Compound & Symmetry & Theory & Volume [Å³ per atom] & measured \\
\hline
neodymium chromite (NdCrO$_3$) & Pnma & r²SCAN+U & 11.6 & volume 11.43 Å³/atom (diffraction) \\